Measurements on CuBS2 (I-42d) find an optical gap of 3.61 eV (at an unstated temperature, by diffuse reflectance, on a powder) and a band gap of 3.61 eV (powder, UV-Vis diffuse reflectance). monoclinic CuBS2 in P21 was studied in HSE06, where its theoretical smallest direct band-gap energy E_g,dir equals 2.00 eV and its theoretical energy gap including spin-orbit interaction equals 1.96 eV.
monoclinic Ba3As4O in P21/c was studied in r2SCAN+rVV10, where its avg. Bader charge (Ba) equals 1.38 e, its avg. Bader charge (As) equals -0.68 e and its avg. Bader charge (O) equals -1.42 e.
Within r2SCAN, the (010) surface of orthorhombic La2MgO4 in Cmce (top layer O, then La) is found to have a displacement of surface oxygen atoms away from the middle of the slab of -0.01 Å.
monoclinic Rb3Ac2PuTe6 in C2/m was studied in r2SCAN+rVV10 shifted to the HSE06 gap, where its theoretical offset of the absorption onset above the band gap equals 0.33 eV, its photon energy at which the direct absorption coefficient reaches 10 μm⁻¹ equals 3.61 eV, its coefficient of direct absorption for 589 nm light equals 0.00 per μm and its photovoltaic efficiency limit of a 0.5 μm film from direct optical transitions equals 9.4 %.
Within r2SCAN+U, triclinic Ca2CrF8 in P-1 is found to have an E_VBM − E_VBM(opposite spin) of 0.76 eV and an absolute difference between majority- and minority-spin CBM energies of 1.49 eV.
monoclinic VCrP4 in Cm was studied in r2SCAN (remark: metallic, and in good metals electrons carry most of the heat), where its K/G equals 1.20, its longitudinal wave velocity equals 8.42 km/s, its v_t equals 5.29 km/s, its v_m equals 5.82 km/s, its T_D equals 735 K and its κ_min equals 1.9 W/(m·K).
Within mBEEF, monoclinic Sc2TiZnN in P2/m is found to have a density of states within about 0.4 eV of the Fermi energy of 0.518 states/eV per atom.
Within r2SCAN, monoclinic Ir2Ga5 in C2/c (remark: metallic, and in good metals electrons carry most of the heat) is found to have a K/G of 1.78, a longitudinal wave velocity of 4.48 km/s, a v_t of 2.54 km/s, a v_m of 2.83 km/s, a T_D of 333 K and a κ_min of 0.83 W/(m·K).
Within r2SCAN, orthorhombic WTi3 in Cmmm is found to have a density ρ of 8.163 g cm⁻³, a mean nearest-neighbour distance of 2.724 Å, a lattice constant a of 3.148 Å, a cell parameter along the b axis of 4.608 Å, a lattice constant c of 9.183 Å and an average distance from the Ti site to its 8 nearest neighbors of 2.801 Å.
trigonal TlSrSbI6 in P312 was studied in r2SCAN+rVV10, where its Sb–I nearest-neighbor distance equals 3.03 Å, its Sr–I nearest-neighbor distance equals 3.26 Å and its Tl–I nearest-neighbor distance equals 3.43 Å.
Within vdW-DF2, rhombohedral CdGa4Sb4S in R3m (+1.6% uniaxial strain along [11-20]) is found to have a mean atomic volume of 32.3 A^3/atom.
Within PBEsol, orthorhombic CsUAuTe3 in Cmcm is found to have a total magnetic moment per atom of 0.33 μ_B/atom.
Within PBEsol, the (100) surface of Cd2Hg2ZnS5 in I-4m2 (4.0 Å film) is found to have a surface electron affinity (EA) of 4.02 eV.
monoclinic Ti2WAl2 in C2/m was studied in EAM (force field) (remark: doubtful: it relaxed to a cell whose proportions differ from the given one's by over 8%), where its Voigt–Reuss–Hill shear modulus equals 32.83 GPa, its polycrystalline Young's modulus (Hill) equals 87.59 GPa, its VRH Poisson's ratio equals 0.334, its isotropic aggregate V_P equals 4.587 km/s, its transverse elastic wave velocity in the polycrystal equals 2.289 km/s and its θ_D from elastic constants equals 293.5 K.
orthorhombic Te2SO7 (110) with a trigonal Ta2C (01-11) overlayer was studied in r2SCAN+rVV10 with HSE06 band edges (remark: this method failed a lab check: a barrier's change between two metals on one substrate), where its φ_Bn equals 1.06 eV and its φ_Bp equals 3.77 eV.
CaRhAs2 in Pnma was studied in r2SCAN, where its Drude plasma frequency equals 3.01 eV, its root-mean-square Fermi velocity equals 4.00 ×10⁵ m/s, its ρ·λ equals 24.2 ×10⁻¹⁶ Ω m², its minimum plasma frequency equals 1.24 eV, its ħω_p (max) equals 3.70 eV and its figure of merit ρλ along the optimal transport axis equals 15.7 ×10⁻¹⁶ Ω m².